Simulation summary

## Ba2CaWO6 (barium calcium tungsten oxide) (#12)
r²SCAN results
isochoric heat capacity (50 K): 55 J/(mol K)
isochoric heat capacity (100 K): 110 J/(mol K)
isochoric heat capacity (200 K): 173 J/(mol K)
isochoric heat capacity (298 K): 204 J/(mol K)
isochoric heat capacity (600 K): 235 J/(mol K)
isochoric heat capacity (1000 K): 244 J/(mol K)

## Ga(SO4)F (P-1)
r²SCAN results
isochoric heat capacity (50 K): 15.4 J/(mol K)
isochoric heat capacity (100 K): 46.2 J/(mol K)
isochoric heat capacity (200 K): 89.6 J/(mol K)
isochoric heat capacity (298 K): 114.8 J/(mol K)
isochoric heat capacity (600 K): 150.5 J/(mol K)
isochoric heat capacity (1000 K): 164.5 J/(mol K)

## GaSe (P-6m2)
r²SCAN+rVV10 results
isochoric heat capacity (50 K): 15.8 J/(mol K)
isochoric heat capacity (100 K): 31.8 J/(mol K)
isochoric heat capacity (200 K): 43.6 J/(mol K)
isochoric heat capacity (298 K): 46.8 J/(mol K)
isochoric heat capacity (600 K): 49.2 J/(mol K)
isochoric heat capacity (1000 K): 49.6 J/(mol K)
expt.: heat capacity 47.9 J/(mol K) (calorimetry 60-300 K)

## GaMnS4Sc (#62)
r²SCAN results
isochoric heat capacity (50 K): 37.1 J/(mol K)
isochoric heat capacity (100 K): 91.0 J/(mol K)
isochoric heat capacity (200 K): 141.4 J/(mol K)
isochoric heat capacity (298 K): 158.2 J/(mol K)
isochoric heat capacity (600 K): 170.1 J/(mol K)
isochoric heat capacity (1000 K): 172.9 J/(mol K)

## AgScSe2 (#19)
r²SCAN results
isochoric heat capacity (50 K): 41.2 J/(mol K)
isochoric heat capacity (100 K): 73.2 J/(mol K)
isochoric heat capacity (200 K): 91.6 J/(mol K)
isochoric heat capacity (298 K): 96.0 J/(mol K)
isochoric heat capacity (600 K): 98.8 J/(mol K)
isochoric heat capacity (1000 K): 99.6 J/(mol K)

## B6FeO18Sr6Y (#148)
r²SCAN+U results
isochoric heat capacity (50 K): 96 J/(mol K)
isochoric heat capacity (100 K): 259 J/(mol K)
isochoric heat capacity (200 K): 442 J/(mol K)
isochoric heat capacity (298 K): 544 J/(mol K)
isochoric heat capacity (600 K): 691 J/(mol K)
isochoric heat capacity (1000 K): 752 J/(mol K)

## AgIn4AlTe8 (P-42m)
r²SCAN+rVV10 results
isochoric heat capacity (50 K): 176 J/(mol K)
isochoric heat capacity (100 K): 272 J/(mol K)
isochoric heat capacity (200 K): 325 J/(mol K)
isochoric heat capacity (298 K): 337 J/(mol K)
isochoric heat capacity (600 K): 346 J/(mol K)
isochoric heat capacity (1000 K): 349 J/(mol K)

## FeMgO4Rh (#91)
r²SCAN+U results
isochoric heat capacity (50 K): 9.8 J/(mol K)
isochoric heat capacity (100 K): 38.5 J/(mol K)
isochoric heat capacity (200 K): 95.9 J/(mol K)
isochoric heat capacity (298 K): 128.8 J/(mol K)
isochoric heat capacity (600 K): 161.0 J/(mol K)
isochoric heat capacity (1000 K): 169.4 J/(mol K)

## ZnC6H2O4N2·2H2O (#2)
r²SCAN+rVV10 results
isochoric heat capacity (50 K): 42 J/(mol K)
isochoric heat capacity (100 K): 101 J/(mol K)
isochoric heat capacity (200 K): 181 J/(mol K)
isochoric heat capacity (298 K): 239 J/(mol K)
isochoric heat capacity (600 K): 359 J/(mol K)
isochoric heat capacity (1000 K): 430 J/(mol K)

## Zr5Sn3 (P63/mcm)
r²SCAN results
isochoric heat capacity (50 K): 63.2 J/(mol K)
isochoric heat capacity (100 K): 136.8 J/(mol K)
isochoric heat capacity (200 K): 180.0 J/(mol K)
isochoric heat capacity (298 K): 190.4 J/(mol K)
isochoric heat capacity (600 K): 196.8 J/(mol K)
isochoric heat capacity (1000 K): 198.4 J/(mol K)

## Ba2Gd2O13Si4 (#15)
r²SCAN results
isochoric heat capacity (50 K): 69 J/(mol K)
isochoric heat capacity (100 K): 164 J/(mol K)
isochoric heat capacity (200 K): 290 J/(mol K)
isochoric heat capacity (298 K): 365 J/(mol K)
isochoric heat capacity (600 K): 464 J/(mol K)
isochoric heat capacity (1000 K): 500 J/(mol K)

## O6SbScV (#15)
r²SCAN+U results
isochoric heat capacity (50 K): 15.3 J/(mol K)
isochoric heat capacity (100 K): 54.0 J/(mol K)
isochoric heat capacity (200 K): 124.2 J/(mol K)
isochoric heat capacity (298 K): 164.7 J/(mol K)
isochoric heat capacity (600 K): 206.1 J/(mol K)
isochoric heat capacity (1000 K): 217.8 J/(mol K)

## Ag4GeP10 (#160)
r²SCAN results
isochoric heat capacity (50 K): 94 J/(mol K)
isochoric heat capacity (100 K): 183 J/(mol K)
isochoric heat capacity (200 K): 284 J/(mol K)
isochoric heat capacity (298 K): 326 J/(mol K)
isochoric heat capacity (600 K): 360 J/(mol K)
isochoric heat capacity (1000 K): 369 J/(mol K)

## AlGaMgSeTe3 (#1)
r²SCAN+rVV10 results
isochoric heat capacity (50 K): 65.8 J/(mol K)
isochoric heat capacity (100 K): 113.4 J/(mol K)
isochoric heat capacity (200 K): 151.9 J/(mol K)
isochoric heat capacity (298 K): 163.8 J/(mol K)
isochoric heat capacity (600 K): 171.5 J/(mol K)
isochoric heat capacity (1000 K): 173.6 J/(mol K)

## manganochromite (manganese(II) chromite) (MnCr2O4)
r²SCAN+U results
isochoric heat capacity (50 K): 9.8 J/(mol K)
isochoric heat capacity (100 K): 37.8 J/(mol K)
isochoric heat capacity (200 K): 94.5 J/(mol K)
isochoric heat capacity (298 K): 127.4 J/(mol K)
isochoric heat capacity (600 K): 160.3 J/(mol K)
isochoric heat capacity (1000 K): 169.4 J/(mol K)

## Ca2PdF6 (Cmce)
r²SCAN results
isochoric heat capacity (50 K): 29.7 J/(mol K)
isochoric heat capacity (100 K): 92.7 J/(mol K)
isochoric heat capacity (200 K): 165.6 J/(mol K)
isochoric heat capacity (298 K): 193.5 J/(mol K)
isochoric heat capacity (600 K): 216.0 J/(mol K)
isochoric heat capacity (1000 K): 221.4 J/(mol K)

## Ti4Co7Ge6 (Im-3m)
r²SCAN results
isochoric heat capacity (50 K): 70 J/(mol K)
isochoric heat capacity (100 K): 218 J/(mol K)
isochoric heat capacity (200 K): 348 J/(mol K)
isochoric heat capacity (298 K): 388 J/(mol K)
isochoric heat capacity (600 K): 415 J/(mol K)
isochoric heat capacity (1000 K): 420 J/(mol K)

## As2BaCr2 (#139)
r²SCAN results
isochoric heat capacity (50 K): 45.5 J/(mol K)
isochoric heat capacity (100 K): 85.0 J/(mol K)
isochoric heat capacity (200 K): 111.5 J/(mol K)
isochoric heat capacity (298 K): 118.5 J/(mol K)
isochoric heat capacity (600 K): 123.0 J/(mol K)
isochoric heat capacity (1000 K): 124.0 J/(mol K)

## Y2Zr2N3 (C2/m)
r²SCAN results
isochoric heat capacity (50 K): 18.9 J/(mol K)
isochoric heat capacity (100 K): 64.4 J/(mol K)
isochoric heat capacity (200 K): 121.1 J/(mol K)
isochoric heat capacity (298 K): 145.6 J/(mol K)
isochoric heat capacity (600 K): 166.6 J/(mol K)
isochoric heat capacity (1000 K): 171.5 J/(mol K)

## Ni3AuSi6 (R-3m)
r²SCAN results
isochoric heat capacity (50 K): 35 J/(mol K)
isochoric heat capacity (100 K): 96 J/(mol K)
isochoric heat capacity (200 K): 182 J/(mol K)
isochoric heat capacity (298 K): 214 J/(mol K)
isochoric heat capacity (600 K): 240 J/(mol K)
isochoric heat capacity (1000 K): 246 J/(mol K)

## pyrochlore lanthanum stannate (La2Sn2O7)
r²SCAN results
isochoric heat capacity (50 K): 35 J/(mol K)
isochoric heat capacity (100 K): 95 J/(mol K)
isochoric heat capacity (200 K): 178 J/(mol K)
isochoric heat capacity (298 K): 219 J/(mol K)
isochoric heat capacity (600 K): 257 J/(mol K)
isochoric heat capacity (1000 K): 268 J/(mol K)

## MgTe (magnesium telluride) (#136)
r²SCAN+rVV10 results
isochoric heat capacity (50 K): 19.2 J/(mol K)
isochoric heat capacity (100 K): 32.4 J/(mol K)
isochoric heat capacity (200 K): 43.6 J/(mol K)
isochoric heat capacity (298 K): 46.8 J/(mol K)
isochoric heat capacity (600 K): 49.0 J/(mol K)
isochoric heat capacity (1000 K): 49.6 J/(mol K)

## BaTb2ZnO5 (Pnma)
r²SCAN results
isochoric heat capacity (50 K): 40.5 J/(mol K)
isochoric heat capacity (100 K): 95.4 J/(mol K)
isochoric heat capacity (200 K): 161.1 J/(mol K)
isochoric heat capacity (298 K): 189.9 J/(mol K)
isochoric heat capacity (600 K): 214.2 J/(mol K)
isochoric heat capacity (1000 K): 220.5 J/(mol K)

## H12Li4N6Zn (#20)
r²SCAN results
isochoric heat capacity (50 K): 37 J/(mol K)
isochoric heat capacity (100 K): 101 J/(mol K)
isochoric heat capacity (200 K): 225 J/(mol K)
isochoric heat capacity (298 K): 304 J/(mol K)
isochoric heat capacity (600 K): 405 J/(mol K)
isochoric heat capacity (1000 K): 460 J/(mol K)